Calculated properties

At the PET-OMAD-S (machine-learned potential) level, L21-AlNi2Ti shows a v_L (polycrystal) of 6.233 km/s, a polycrystalline shear wave velocity of 3.175 km/s and an elastic Debye temperature θ_D of 457.9 K. Experiment gives AlNi2Ti (Fm-3m) a Debye temperature of 411 K (calorimetric, low-temperature specific heat).
At the r²SCAN level, the (101) orthorhombic NiCsGe surface (Pnma) (no spin) shows a surface formation energy of 0.26 J m⁻².
According to r²SCAN, tetragonal Bi2Ni2Ca (P4/nmm) has a magnetization M of 0.00 Bohr magnetons per atom.
According to r²SCAN, cubic OsV (Pm-3m) has a density of 14.69 g/cc, an E_compound − E_competing phases of 13 meV atom⁻¹, a cohesion energy of 6.72 eV/atom and a density of states at the Fermi level of 0.76 per eV per atom.
According to GGA-PBE, tetragonal Co2RhTa (P4/mmm) has a lowest zone-center optical phonon frequency (negative if imaginary) of 132.2 1/cm.
At the AM05 level, rhombohedral CaCN2 (R-3m) shows a directionally averaged hole effective mass (harmonic mean) of 0.841 m_0.
According to DFT-LDA, monoclinic Y3LiNa2S6 (C2/m) has a calculated energy gap of 1.95 eV.
At the r2SCAN+rVV10 level, rhombohedral Ru2La2I (R-3m) shows a formation energy per atom of -0.69 eV/atom.
At the PET-MAD-S 1.6 (machine-learned potential) level, marcasite-type FeSe2 shows a cell volume per atom of 16.5 Å³/atom. Measurements on it find a volume of 16.48 Å³/atom (50 K, diffraction).
According to r²SCAN, YGa2 (P6/mmm) has a density of electronic states g(E) within roughly 0.2 eV on either side of the Fermi level of 0.354 states/eV per atom, an average v_F of 6.856 10⁵ m/s, a directionally averaged bare plasma frequency of 4.782 eV, an intraband plasma energy for polarisation parallel to the basal plane of 5.043 eV, an intraband plasma frequency ω_p (E ∥ c) of 4.211 eV and a direction-averaged ρλ of 15.55 10⁻¹⁶ Ω m².
According to r²SCAN, cubic Pt7Ca12 (Im-3) has a density of 5.99 g/cc, an E_compound − E_competing phases of 166 meV atom⁻¹, a cohesion energy of 4.11 eV/atom and a density of states at the Fermi level of 0.30 per eV per atom.
According to r²SCAN, NaLa2VO6 (P21/c) (no spin) has a density of 5.81 g/cc and a cohesion energy of 6.18 eV/atom.
According to a learned potential, on a structure that the potential relaxed and DFT didn't, AgOsO3 (Fd-3m) has an equilibrium volume V_0 from ML force field relaxation only (no DFT relaxation) of 12.92 Å³/atom, an E_f (MLIP energy and geometry, not DFT-relaxed) of -0.679 eV/atom and a machine-learned force field energy above the hull of competing phases (MLFF-optimised geometry, not optimised by DFT) of 46 meV atom⁻¹.
According to GGA-PBEsol, tetragonal AlB2N2P (I-4m2) (remark: doubtful) has an average high-frequency dielectric constant of 7.476, an average κ_L at 300 K of 65.09 W/m-K, a κ_ph(300 K) perpendicular to the c axis of 73.58 W/m-K, a phonon thermal conductivity along the c-axis at 300 K of 48.12 W/m-K, an orientation-averaged phonon thermal conductivity at 300 K for isotopically pure material of 66.98 W/m-K and an isotropically averaged refractive index n(λ → ∞) of 2.734.
At the PET-OMAD-S (machine-learned potential) level, HfZr2CN2 (P3m1) shows a lowest zone-center optical phonon frequency (negative if imaginary) of 123.1 1/cm.
According to DD-RSH-CAM with spin-orbit coupling, ThMg2C2 (P-3m1) has an offset of the lowest direct gap above the band gap calculated with DD-RSH-CAM of 0.00 eV.
According to r²SCAN, orthorhombic ScYGe (Pnma) has a density of 4.93 g/cc, an E_compound − E_competing phases of -28 meV atom⁻¹, a cohesion energy of 4.86 eV/atom and a density of states at the Fermi level of 0.44 per eV per atom.
According to r²SCAN, rhombohedral NiLaO3 has a cell volume per atom of 11.3 Å³/atom. Experimentally, NiLaO3 (R-3c) has a volume of 11.25 Å³/atom (diffraction).
According to AM05, trigonal GaBNP (P3m1) (+1.2% biaxial strain in the (0001) plane) has a directionally averaged hole effective mass (harmonic mean) of 0.392 m_0, an energy relative to the unstrained structure of 4.149 meV atom⁻¹ and a direction-averaged in-plane stress σ_ip (positive for tension) of 4.764 GPa.
According to r²SCAN, tetragonal Cd3Pd2PrCa4 (P4/mmm) (remark: 4f moments left out; the magnetic order is undecided) has a magnetization M of 0.03 Bohr magnetons per atom.
According to r²SCAN, rhombohedral Bi2PbS4 (R-3m) has a cell volume per atom of 27.1 Å³/atom. In the lab, Bi2PbS4 (Pnma) shows a volume of 25.03 Å³/atom (diffraction).
At the r²SCAN level, orthorhombic In2CuHf4 (Cmmm) shows a formation energy per atom of -0.16 eV/atom.
According to PBE+D3(BJ), NaCl-type BaTe (-0.75% uniaxial strain along [110]) has a directionally averaged hole effective mass (harmonic mean) of 0.385 m_0, an energy relative to the unstrained structure of 0.264 meV atom⁻¹ and a uniaxial stress (+ tensile, − compressive) of -0.254 GPa.
According to r2SCAN+rVV10, tetragonal OsBaO5 (P4) has a formation energy per atom of -1.68 eV/atom.
At the GGA-PBE level, the (11-20) trigonal ordered Mg0.5Zn0.5Te surface (P3m1) (6.7 Å film) shows a surface electron affinity of 3.30 eV.
According to r2SCAN+rVV10, ThO (Fm-3m) has a calculated energy gap of 0.00 eV.
According to GGA-PBE, hexagonal GaInLu2O6 (P-6m2) has a directionally averaged hole effective mass (harmonic mean) of 1.188 m_0, a Voigt–Reuss–Hill shear modulus of 66.05 GPa, a Young's modulus (Voigt–Reuss–Hill average) of 174.0 GPa, an elastic stiffness coefficient c11 of 245.5 GPa and an elastic stiffness coefficient c12 of 124.8 GPa.
At the PET-OMat-S (machine-learned potential) level, β-NaN3 (at 6 GPa) shows a lowest zone-center optical phonon frequency (negative if imaginary) of 142.9 1/cm.
According to r²SCAN, trigonal Ca3SrSi2O8 (P-3m1) has a density of 3.20 g/cc and a cohesion energy of 6.12 eV/atom.
At the GGA-PBE level, CsCl-type RuSi (+1.5% uniaxial strain along [110]) (remark: without LO-TO splitting) shows a maximum zone-center phonon frequency (no LO-TO splitting) of 247 1/cm.
According to PET-OMAD-S (machine-learned potential), TaB2 (P6/mmm) (on the lattice of HfB2) (remark: without LO-TO splitting) has a maximum zone-center phonon frequency (no LO-TO splitting) of 724 1/cm.
According to r2SCAN+rVV10, hexagonal TlKTe2 (P6_3/mmc) has a cell volume per atom of 38.9 Å³/atom.